Simulation summary

* SrNi4Zn8 (I4/mmm), neutral missing Ni atom (VNi), Ni-rich chemical potentials: r²SCAN unrelaxed formation energy 1.51 eV, change of net moment 0.0 μB
* Cu15Fe3Sc16AlTiO38N (Cm): r2SCAN+U volume 12 Å³/atom
* SrAu2Al (R-3m): optB88-vdW density of states within about 0.2 eV of the Fermi level 0.488 states/eV per atom, mean Fermi velocity 7.342 10⁵ m/s
* ZnRe2O8·4H2O (P-1): r2SCAN+rVV10 field gradient Vzz (Zn) 5.15 ×10²¹ V/m², field gradient's asymmetry (Zn) 0.37, quadrupole coupling size (Zn) 15.2 MHz, highest NQR line (Zn) 4.44 MHz, field gradient Vzz (Re) -3.97 ×10²¹ V/m², field gradient's asymmetry (Re) 0.72
* BaAl2Cl8 (P2/c): r2SCAN+rVV10 quadrupole coupling size (Al) 1.51 MHz, highest NQR line (Al) 0.401 MHz
* La6IrGa2 (P-62m), (21-30)-oriented surface: r²SCAN surface energy 0.8 J/m2
* C4Br4S3 (P-1), +0.75% biaxial strain in the (010) plane: r2SCAN+D3(BJ)-ATM volume 23 Å³/atom
* Au7Zn2Ga2 (Imm2): r²SCAN resistivity times mean free path along worst axis 15.7 ×10⁻¹⁶ Ω m²
* Ca3Al (Pnma): r²SCAN cohesive energy 2.60 eV/atom, density 1.75 g/cm³; vs measured: Ca3Al (amorphous): density 1.8 g/cm³
* TaNb5Ru4 (C2/m): r²SCAN mean interband ε2 from 800 to 2500 nm 49
* Al3BC (P63cm): r²SCAN bulk modulus 152 GPa
* Sc5Si3 (P63/mcm): r2SCAN0 energy of formation -0.8 eV/atom; vs measured: formation enthalpy -719.1 kJ/mol (solute-solvent drop calorimetry at 1473 K)